Calculated properties

triclinic C₁₀H₄Cl₂N₂S (P1̄)
functional: r²SCAN+rVV10
mean Bader effective charge QB of C: 0.16 e
mean Bader effective charge QB of H: 0.07 e
mean Bader effective charge QB of N: -1.38 e
mean Bader effective charge QB of S: 1.36 e
mean Bader effective charge QB of Cl: -0.21 e

monoclinic iron diiodide (C2/m)
functional: r²SCAN+U+rVV10 and HSE06
highest infrared-active longitudinal optical mode frequency: 204 cm-1

amorphous GeSbTeSe (atomic ratio Ge:Sb:Te:Se = 18:34:23:25)
functional: r²SCAN+rVV10
remark: a learned potential made the glass
cv (harmonic, 500 K): 0.238 J g⁻¹ K⁻¹
cv (harmonic, 600 K): 0.239 J g⁻¹ K⁻¹

trigonal rubidium cadmium indium iodide (RbCdInI₆) (P312)
functional: DFT-PBEsol
static εr: 8.6

wurtzite MgTe (P63mc)
functional: r²SCAN+rVV10
remark: without LO-TO splitting
highest phonon wavenumber at q = 0 (without LO–TO splitting): 269 cm-1

triclinic C₁₁H₁₁NO₃ (P1̄)
functional: r²SCAN+rVV10
energy above the hull (EAH): 193 meV atom⁻¹
atomization energy per atom: 5.02 eV/atom
volumetric mass density: 1.45 g/cm³

trigonal magnesium indium selenide (Mg₂In₂Se₅) (P3̄m1), antisite In on the Mg sublattice (InMg)
functional: r²SCAN+rVV10 with HSE06 band edges
E(+1/0) - E_VBM: 1.43 eV
E_CBM - E(+1/0): 0.01 eV

NH4LiPO3F (P21/c), holes
functional: HSE06+SOC
remark: The holes are so heavy that they may hop rather than move in bands, which the calculation assumes
thermopower at 600 K for a doping level of 1e+18 cm⁻³: 874 μV K⁻¹
thermopower at 600 K for a doping level of 1e+19 cm⁻³: 675 μV K⁻¹
thermopower at 600 K for a doping level of 1e+20 cm⁻³: 477 μV K⁻¹
thermopower at 600 K for a doping level of 1e+21 cm⁻³: 278 μV K⁻¹

infinite-layer CaCuO₂
functional: GW (G0W0 from HSE06)
QP weight at the VBM: 0.77
Z(CBM): 0.83

trigonal Mg-Y-Al compound Mg₂Y₃Al (P3̄m1)
functional: SevenNet-l3i5 (machine-learned potential)
remark: without LO-TO splitting
highest phonon wavenumber at q = 0 (without LO–TO splitting): 198 cm-1

MgRhBi (Ima2)
functional: r²SCAN+rVV10
modulus of rigidity (G): 37 GPa
Young's modulus: 98 GPa

orthorhombic francium protactinium selenide (Fr₃PaSe₄) (Cmmm)
functional: r²SCAN+rVV10
closest Pa–Se contact distance: 2.66 Å
closest Fr–Se contact distance: 3.50 Å

NaCa2Si3O8(OH) (P-1), Li on Ca's site, site 2i at 0.36 0.42 0.15
functional: r²SCAN with HSE06 band edges
remark: further charges may be stable
emission FWHM at 300 K for electron capture in charge state 0: 0.84 eV

orthorhombic barium holmium indium sulfide (Ba₂HoInS₅) (Cmc2₁)
functional: r²SCAN+rVV10
closest In–S contact distance: 2.40 Å
closest Ho–S contact distance: 2.61 Å
closest Ba–S contact distance: 3.14 Å

R-3m Sb2Te3(0001) on P-3m1 ZrSe2(0001)
functional: r²SCAN+rVV10
interfacial work of separation: 0.250 J/m^2
shortest interatomic distance across the interface: 3.56 Å
interface dipole potential step ΔV: -0.296 eV

RuRh6Ga (P4/mmm)
functional: DFT-r2SCAN
ωp: 5.37 eV
root-mean-square Fermi velocity: 4.61 ×10⁵ m/s
figure of merit ρ0λ: 8.32 ×10⁻¹⁶ Ω m²
lowest plasma frequency ωp: 3.58 eV
maximum Drude plasma frequency: 6.07 eV
ρ × λ (best axis): 6.61 ×10⁻¹⁶ Ω m²

monoclinic Ca-La-Ru compound CaLa₂Ru (P2₁/m)
functional: DFT-r2SCAN
remark: metallic, and in good metals electrons carry most of the heat
bulk modulus divided by modulus of rigidity: 2.28
speed of sound (longitudinal): 2.82 km/s
sound velocity vT (shear mode): 1.49 km/s
mean acoustic wave velocity: 1.66 km/s
characteristic Debye temperature Θ: 152 K
minimum lattice thermal conductivity: 0.31 W m-1 K-1

cubic cobalt aluminum chromium sulfide (CoAlCr₄S₈) (F4̄3m)
functional: DFT-r2SCAN
band-gap shift per unit pressure: 5.4 meV/GPa
calculated band-gap deformation potential dE_g/d ln V: -0.52 eV
calculated derivative of the smallest direct gap with respect to ln V: 0.96 eV
normalized volume derivative of the magnetic moment, (V/M)(dM/dV): 0.47
modulus of hydrostatic compression: 96.7 GPa

orthorhombic Ba-Ir-Ga compound BaIr₂Ga₂ (Fddd)
functional: DFT-r2SCAN
main component Vzz of the EFG tensor at Ba: -11.8 ×10²¹ V/m²
EFG asymmetry parameter η at the Ba site: 0.97
magnitude of the Ba quadrupole coupling constant: 67.4 MHz
highest nuclear quadrupole resonance frequency of barium: 38.6 MHz
main component Vzz of the EFG tensor at Ga: 13.6 ×10²¹ V/m²
EFG asymmetry parameter η at the Ga site: 0.77

monoclinic Y₄N₂Se₂S (C2/m), calculated at 300 K
functional: DFT-r2SCAN
lattice thermal conductivity κL: 6.3 W m-1 K-1
isotope-pure lattice thermal conductivity (LTC): 6.4 W m-1 K-1
lattice thermal conductivity κL for 100 nm grains: 4.1 W m-1 K-1
phonon thermal diffusivity: 3.9 mm²/s
CV/V: 1.63 MJ/(m³ K)
heat-capacity-weighted anharmonic phonon linewidth as a percentage of frequency: 1.1

P63/mmc MoSe2(0001) on P63/mmc CuScO2(10-10)
functional: r²SCAN+rVV10
interfacial work of separation: 0.40 J/m^2
shortest interatomic distance across the interface: 2.74 Å
interface dipole potential step ΔV: 0.02 eV

rhombohedral indium gallium aluminum arsenide (In₂Ga₂AlAs₅) (R3m)
functional: CAM-B3LYP+SOC
cell volume per atom: 25.0 A^3/atom

Sr6YCr(BO3)6 (R-3)
functional: r²SCAN+U
compression modulus: 91 GPa

IrO₂(100) on top of Sr₃BiN(110)
functional: r²SCAN+rVV10
remark: this method failed a lab check: work of separation
interfacial work of separation: 1.76 J/m^2

huanzalaite (magnesium wolframate)
functional: DFT-r2SCAN
cell volume per atom: 10.9 A^3/atom
experimental value: volume 11.00 Å³/atom (diffraction)

hexagonal Ti₃SiN₂ (P6₃/mmc)
functional: DFT-r2SCAN
worst-axis resistivity scaling figure of merit ρ0 × λ: 21.3 ×10⁻¹⁶ Ω m²

KCdGeAs2 (P-1), (100) surface, ending in K over K and 2 As, from the bulk band edges
functional: DFT-HSE06
surface IP: 2.91 eV

monoclinic sodium holmium yttrium sulfide (Na₂HoYS₄) (P2/m)
functional: DFT-r2SCAN
hole effective mass along a: 0.81 m_e
b-axis hole effective mass: 0.82 m_e
effective hole mass along the ab-plane normal: 2.5 m_e

orthorhombic barium zirconium oxide (Imma)
functional: r²SCAN+SOC
SOC-induced valence-band spin splitting: 0.00 meV
valence-band spin-splitting coefficient α: 0.00 eV Å
ΔSO (conduction band): 0.083 eV
conduction band spin-splitting energy: 0.00 meV
conduction-band spin-splitting coefficient α: 0.00 eV Å

tetragonal zirconium(IV) oxide, W interstitial (Wᵢ)
functional: DFT-HSE06
E(+6/+5) - E_VBM: 2.39 eV
E_CBM - E(+6/+5): 3.32 eV
E(+5/+4) - E_VBM: 2.51 eV
E_CBM - E(+5/+4): 3.21 eV
E(+4/+2) - E_VBM: 2.95 eV
E_CBM - E(+4/+2): 2.77 eV

hexagonal Hf-Au-Zn compound HfAuZn (P6₃/mmc)
functional: DFT-r2SCAN
magnitude of the Zn quadrupole coupling constant: 22.8 MHz
highest nuclear quadrupole resonance frequency of zinc: 6.84 MHz

trigonal thallium(I) tellurite (P3̄)
functional: DFT-r2SCAN
volumetric mass density: 7.51 g/cm³
E_compound − E_competing phases: 55 meV atom⁻¹
atomization energy per atom: 3.43 eV/atom